First-principles data

crystal & symmetry & system & functional & volume [Å³/atom] & experiment \\
\hline
hexagonal B$_2$ZnZr$_2$ & P$\bar{6}$m2, hexagonal & - & DFT-PBE & 14 & - \\
α-bismuth monoiodide & C2/m, monoclinic & - & r²SCAN+rVV10 & 40 & volume = 39.31 Å³/atom (diffraction) \\
cubic Mo$_2$NbW & Fm$\bar{3}$m, cubic & - & DFT-r2SCAN & 16 & - \\
monoclinic Ca$_2$O$_6$ReV & P2$_1$/c, monoclinic & - & r²SCAN+U & 11 & - \\
La2Bi2Th3O12 & I4/mmm & - & r²SCAN+rVV10 & 16 & - \\
CaAl2Si2 & P-3m1 & - & DFT (LDA) & 20 & volume = 21.11 Å³/atom (diffraction) \\
trigonal zirconium diselenide & P$\bar{3}$m1, trigonal & - & PBE+D3(BJ) & 24 & - \\
ThIrSn & P-62m & - & DFT-r2SCAN & 23 & - \\
rock-salt LaP & Fm-3m & at 8 GPa & BLYP & 27 & LaP (Fm-3m) at ambient pressure: volume = 27.18 Å³/atom (diffraction) \\
orthorhombic Rh$_2$S$_2$Te & Pbcn, orthorhombic & - & DFT-r2SCAN & 18 & - \\
rhombohedral NaPd$_3$ & R$\bar{3}$m, rhombohedral & - & DFT-r2SCAN & 18 & - \\
rhombohedral BaMgSe$_5$Sr$_3$ & R3m, rhombohedral & - & DFT-r2SCAN & 30 & - \\